When KRbMg3GeP4 (P2) is calculated with PBEsol, the theoretical E_gap is 0.82 eV.

We ran PBEsol on the rhombohedral FePd3 (11-20) surface (R-3m) (5.4 Å film) and found that its theoretical E_gap is 0.00 eV. When bulk FePd3 (Pm-3m) is measured, the band gap is 0 eV (a metal, no gap).

We ran HSE06 on tetragonal Mg2GdAg (I4/mmm) (at 1.5 GPa) and found that its theoretical E_gap is 0.00 eV.

When tetragonal AcVO4 (I4_1/amd) is calculated with r²SCAN+rVV10, the theoretical E_gap is 3.50 eV.

When tetragonal Ba3In2O6 (I4/mmm) is calculated with HSE06, the theoretical E_gap is 2.10 eV. When Ba3In2O6 (I4/mmm) is measured, the band gap is 2.8 eV (tetragonal, powder).

We ran HSE06 on monoclinic Ba4Ga2O7 (P2_1/c) and found that its theoretical E_gap is 5.04 eV.

We ran HSE06 on triclinic C8H4Cl12CuN6 (P-1) and found that its theoretical E_gap is 3.84 eV.

We ran HSE06 on Sc4N2Se3 (C2/m) and found that its theoretical E_gap is 2.29 eV.